HSE predicts that ZrHfGe2Sb2 (P4mm) has a computed bandgap energy of 0.00 eV.

r²SCAN predicts that ScHfGa4 (Immm) has a magnitude of e²qQ/h at the Hf site of 1089 MHz, a max. NQR freq. (Hf) of 229 MHz, an EFG V_zz (Ga) of 3.25 ×10²¹ V/m², an EFG asymmetry (Ga) of 0.04, a magnitude of e²qQ/h at the Ga site of 13.4 MHz and a max. NQR freq. (Ga) of 6.71 MHz.

r²SCAN predicts that ZnHfN2 (P3m1) has a bulk modulus K of 200 GPa.

r2SCAN+U+rVV10 gives MnGaIBr4 (P-1) a mean Bader atomic volume of manganese of 13.1 Å^3, a mean Bader atomic volume of gallium of 12.4 Å^3, a mean Bader atomic volume of iodine of 49.4 Å^3 and a mean Bader atomic volume of bromine of 37.3 Å^3.

DFT-LDA gives Hf2PtNiGe2 (R3m) an average volume per atom of 17.2 Å^3/atom.

HSE predicts that K4ZnP2 (R-3m) has a computed bandgap energy of 1.69 eV.

HSE gives ZnCrF6 (R-3) an average volume per atom of 12.9 Å^3/atom.

r²SCAN gives Dy4NiGa12 (Im-3m) an electron–phonon coupling constant λ of 0.25, a relative contribution of the three lowest phonon branches to λ of 15 %, a superconducting transition temperature neglecting 4f magnetic moments of 0.00 K, a SC transition temperature including gap anisotropy in the absence of 4f moments of 0.00 K, a γ (with electron-phonon mass enhancement) of 9.3 mJ/(K² mol of formula units) and a total DOS at the Fermi level (both spins) of 0.18 per eV per atom.

r²SCAN predicts that gallium orthotantalate (C2/m) (at 600 K) has a lattice thermal conductivity κ_L of an individual 100 nm crystallite along the a axis of 2.4 W/m·K, a lattice thermal conductivity along the b axis within a single 100 nm grain of 4.3 W/m·K and a phonon thermal conductivity in the c direction inside one 100 nm grain of 2.6 W/m·K.

r2SCAN+rVV10 gives Cs2NaZrBr6 (Fm-3m) an electron occupation of the 5p subshell per cesium atom of 6.0, a cesium 5p band centre (filled states only, valence band top at zero) of -9.69 eV, an electron occupation of the 4d subshell per zirconium atom of 2.7, an electron occupation of the 4p subshell per bromine atom of 5.6 and a bromine 4p band centre (filled states only, valence band top at zero) of -4.41 eV.

DFT-LDA gives Mg3YTe4 (Cmmm) (+3% biaxial strain in the (001) plane) a reflectance at 589 nm of 27.83 %, a refractive index at 589 nm of 3.205, an optical constant k at λ = 589 nm of 0.286, a refractive index at 193 nm of 1.178 and an optical constant k at λ = 193 nm of 2.207.

TASK predicts that KCl2F (P4/mmm) (remark: doubtful) has a hole eff. mass (directional harmonic avg.) of 2.185 m_e.

r²SCAN predicts that Li2MnPaSe4 (I-4m2) has a Mn spin moment magnitude (with SOC) of 4.38 μB and a Pa spin moment magnitude (with SOC) of 0.81 μB.

HISS+SOC predicts that SrMgAg2In2 (P-3m1) has a computed bandgap energy of 0.00 eV.

r²SCAN predicts that the (100) surface plane of La3SiN4F (Pnma) (NF termination above 2 La) has a N surface-atom displacement along the outward normal, referenced to the slab center of -0.14 Å and a F surface-atom displacement along the outward normal, referenced to the slab center of -0.12 Å.

r²SCAN gives Er4Rh7Ge6 (Im-3m) a modulus of rigidity of 88.0 GPa, an E of 221 GPa, a ν of 0.26, a ρ of 10.6 g cm⁻³, a bulk modulus of 152 GPa and a Ranganathan–Ostoja-Starzewski anisotropy index of 0.08.

r2SCAN+DMFT at 600 K with J = 1.08 eV and a fixed double counting, paramagnetic gives Cr2Ga2C (P63/mmc) (j: 1.08, double counting: fixed, bands: r2scan, kelvin: 600) a gap in the paramagnetic DMFT spectral function of 0.0 eV, a largest long-time local moment (z component, paramagnetic DMFT) of 1.25 μB and a largest DMFT instantaneous local moment m_inst along the spin quantisation axis of 2.51 μB.

r²SCAN gives Ba3Al4O9 (P-1) (at 600 K) a cubic-to-harmonic force ratio in percent at classical thermal displacements of 22, a percentage contribution of four-phonon processes to the scattering of heat-carrying phonons of 17 and a coherences' conductivity κ_C as a percentage of total lattice thermal conductivity of 36.

GGA-PBEsol predicts that SrRuFeO6 (P-31c) (remark: doubtful) has a magnetic moment per atom of 0.00 μ_B/atom.

r2SCAN+U+rVV10 shifted to the HSE06 gap predicts that KMnBrCl2 (P4/mmm) has a threshold energy for direct absorption of 1 per micrometer of 5.32 eV, a computed energy difference ΔE (absorption onset minus band gap) of 0.29 eV, a threshold energy for direct absorption of 10 per micrometer of 5.39 eV, a 589 nm absorption coefficient due to k-conserving transitions of 0.00 per μm and an ideal solar cell efficiency η (thickness L = 0.5 μm, direct absorption) of 0.0 %.

vdW-DF-cx predicts that SrMnF6 (P312) (on the lattice of CaMnF6) has a maximum spin magnetic moment on a single atom of 2.640 μB.

HSE gives K2AgCeCl8 (P-1) a largest absolute integrated magnetization in any Ag atomic sphere of 0.41 μB and a largest absolute integrated magnetization in any Cl atomic sphere of 0.13 μB.

When ZnF2 (P42/mnm) is measured, the volume is 11.55 Å³/atom (diffraction). HSE predicts that α-PbO2-type zinc(II) fluoride has an average volume per atom of 11.6 Å^3/atom.

r2SCAN with HSE06 band edges gives hydrogen at an interstitial site (H_i) in arsenopyrite-type RuSbTe (in the growth that favours it most) (remark: further charges may be stable) a formation energy with the Fermi level at midgap of 1.23 eV.

r2SCAN+U+rVV10 predicts that Ti7Br16 (P21/c) has a m_e* (DOS) of 8.2 m_e, a N_c at 300 K of 5.9e+20 per cm³, a ΔE to next CB (same spin) of 0.00 eV, a separation between the spin-up and spin-down conduction band minima of 1.16 eV, an effective mass of holes of 7.8 m_e and a m_dh* of 8.7 m_e.

HSE gives KNa2PtO2 (Pnnm) a largest absolute integrated magnetization in any Pt atomic sphere of 0.44 μB and a largest absolute integrated magnetization in any O atomic sphere of 0.20 μB.

SevenNet-l3i5 (machine-learned potential) predicts that Rb5CuO2Te (P4/mmm) has an average volume per atom of 33.7 Å^3/atom.

HSE predicts that a vacant arsenic site (Vac_As) in MgSiAsP (I212121) has an ε(3+/2+) − E_v of 0.17 eV, an E_c − ε(3+/2+) of 1.72 eV, an ε(2+/+) − E_v of 0.20 eV, an E_c − ε(2+/+) of 1.69 eV, an ε(+/0) − E_v of 0.87 eV and an E_c − ε(+/0) of 1.02 eV.

r²SCAN gives the (111) surface plane of Mg3W2Al18 (Fd-3m) (Mg termination above 3 Al) an E_vac − E_F of 4.12 eV.

DFT-LDA gives BaCa2Ga4 (Immm) a computed bandgap energy of 0.00 eV.

r²SCAN gives PaCu4Ag (F-43m) a hull distance of 0.0 meV atom⁻¹, an atomization energy per atom of 4.21 eV/atom, a ρ of 11.01 g cm⁻³ and a formation enthalpy with spin-orbit coupling of -0.095 eV/atom.

HISS+SOC gives the (010) surface plane of NaAgF2 (R-3m) (9.8 Å film) an E_vac − E_CBM of 2.78 eV.